Calculations on LaMgInBi3 [No. 11] with r2SCAN+rVV10 yield an elastic shear modulus of 18.0 GPa, a Young's modulus of elasticity of 46.8 GPa, a Poisson's ratio ν of 0.30, a calculated density of 8.08 g/cc, a hydrostatic bulk modulus of 36.7 GPa and a Ranganathan–Ostoja-Starzewski anisotropy index of 0.60. With r2SCAN meta-GGA, we obtain for Hf2Ga2Al3 [No. 12] an elastic shear modulus of 82.5 GPa, a Young's modulus of elasticity of 201 GPa, a Poisson's ratio ν of 0.22, a calculated density of 8.02 g/cc, a hydrostatic bulk modulus of 119 GPa and a Ranganathan–Ostoja-Starzewski anisotropy index of 0.34. Calculations on AlWO4 [Pmn21] with r2SCAN+U yield an elastic shear modulus of 76 GPa and a Young's modulus of elasticity of 192 GPa. With r2SCAN+rVV10, we obtain for C16H20Cl2CuN8O6 [No. 2] an elastic shear modulus of 9.9 GPa, a Young's modulus of elasticity of 25.3 GPa, a Poisson's ratio ν of 0.28, a calculated density of 1.90 g/cc, a hydrostatic bulk modulus of 17.1 GPa and a Ranganathan–Ostoja-Starzewski anisotropy index of 3.8. With r2SCAN meta-GGA, we obtain for ZrAuGe2 [No. 139] an elastic shear modulus of 53.8 GPa, a Young's modulus of elasticity of 141 GPa, a Poisson's ratio ν of 0.31, a calculated density of 9.93 g/cc, a hydrostatic bulk modulus of 122 GPa and a Ranganathan–Ostoja-Starzewski anisotropy index of 0.35. Calculations on PdIrO4 [No. 10] with r2SCAN meta-GGA yield an elastic shear modulus of 94.0 GPa, a Young's modulus of elasticity of 244 GPa, a Poisson's ratio ν of 0.30, a calculated density of 9.41 g/cc, a hydrostatic bulk modulus of 197 GPa and a Ranganathan–Ostoja-Starzewski anisotropy index of 1.7. Calculations on Mo3Zn2N [No. 213] with r2SCAN meta-GGA yield an elastic shear modulus of 112 GPa and a Young's modulus of elasticity of 292 GPa. Calculations on La3In3Al [No. 12] with r2SCAN meta-GGA yield an elastic shear modulus of 27.6 GPa, a Young's modulus of elasticity of 70.6 GPa, a Poisson's ratio ν of 0.28, a calculated density of 6.22 g/cc, a hydrostatic bulk modulus of 53.3 GPa and a Ranganathan–Ostoja-Starzewski anisotropy index of 0.94. Calculations on Ba3Cu11 [No. 71] with r2SCAN+rVV10 yield an elastic shear modulus of 28 GPa and a Young's modulus of elasticity of 74 GPa. Calculations on Ba3Lu2O6 [No. 64] with r2SCAN meta-GGA yield an elastic shear modulus of 42 GPa and a Young's modulus of elasticity of 110 GPa. Calculations on Al2Ge2O7 [No. 15] with r2SCAN meta-GGA yield an elastic shear modulus of 67.5 GPa, a Young's modulus of elasticity of 171 GPa, a Poisson's ratio ν of 0.26, a calculated density of 4.10 g/cc, a hydrostatic bulk modulus of 115 GPa and a Ranganathan–Ostoja-Starzewski anisotropy index of 0.38. With r2SCAN meta-GGA, we obtain for Ti2CN [No. 166] an elastic shear modulus of 208 GPa, a Young's modulus of elasticity of 501 GPa, a Poisson's ratio ν of 0.20, a calculated density of 5.16 g/cc, a hydrostatic bulk modulus of 281 GPa and a Ranganathan–Ostoja-Starzewski anisotropy index of 0.00. In experiments on Ti2CN (alloy, Fm-3m), the Young's modulus is 430 GPa (sound velocity) and the Poisson's ratio is 0.17 (sound velocity).